First-principles data

r²SCAN+rVV10, averaged at 300 K run on KSbSe2 in C2/c finished: direction-averaged hole mass = 0.995 mₑ
PET-OMat-S (machine-learned potential) run on LiBeP in P4/nmm finished: heat of formation = -0.60 eV atom⁻¹
DFT-HSE06 run on Ca2CdWO6 in P21/c finished: calculated minimum direct band gap = 4.50 eV
PBE+D3(BJ) run on HfSSe in P3m1, sheet, 4 layers finished: cleavage energy = 0.44 J/m²
DFT-r2SCAN run on monoclinic ordered TiGe0.5Si1.5 in C2 finished: r2SCAN square-wire resistivity ρ (w = 8 nm, T = 300 K) = 23.7 μΩ-cm
PET-OMAD-S (machine-learned potential) run on B1 YS finished: average volume per atom = 20.3 Å3/atom [lab value: volume 20.65 Å³/atom (diffraction)]
GW (G₀W₀@PBE) run on CuPt-ordered InAlP2 in R3m finished: calculated VBM–CBM gap = 1.99 eV [lab value: Al0.5In0.5P (alloy, F-43m): smallest direct gap 2.69 eV (film, 5 K)]
r²SCAN+rVV10 run on orthorhombic Y6B7F6 in Amm2 finished: magnetization M = 0.00 Bohr magnetons per atom
r²SCAN, of the electrons alone run on half-Heusler SnPdZr finished: refractive index = 4.279, birefringence Δn = 0.000
DFT-HSE06 run on monoclinic WHgO4 in C2/c finished: heat of formation = -1.54 eV atom⁻¹ [lab value: formation enthalpy -937 kJ/mol (298 K)]
r²SCAN+rVV10 run on triclinic Hg2CdO6S in P-1 finished: density ρ = 7.40 g/cm3, ΔE vs. competing phases = -22 meV per atom, cohesive energy per atom = 3.45 eV atom⁻¹
DFT-r2SCAN run on L12 InLa3, (211) slab finished: E_surf = 0.89 J/m²
DFT-r2SCAN run on Nd4Ti3O12 in R-3 (remark: without LO-TO splitting) finished: maximum zone-center phonon frequency (no LO-TO splitting) = 767 1/cm
DFT-PBE run on YGaN2 in P-4m2, -3% biaxial strain in the (001) plane finished: average volume per atom = 14.6 Å3/atom
DFT-HSE06 run on orthorhombic SbAsO4 in Pnma (remark: without LO-TO splitting) finished: maximum zone-center phonon frequency (no LO-TO splitting) = 913 1/cm
DFT-PBE run on monoclinic BaYBO6C in P2_1/m finished: density ρ = 4.26 g/cm3, ΔE vs. competing phases = 25 meV per atom, cohesive energy per atom = 6.57 eV atom⁻¹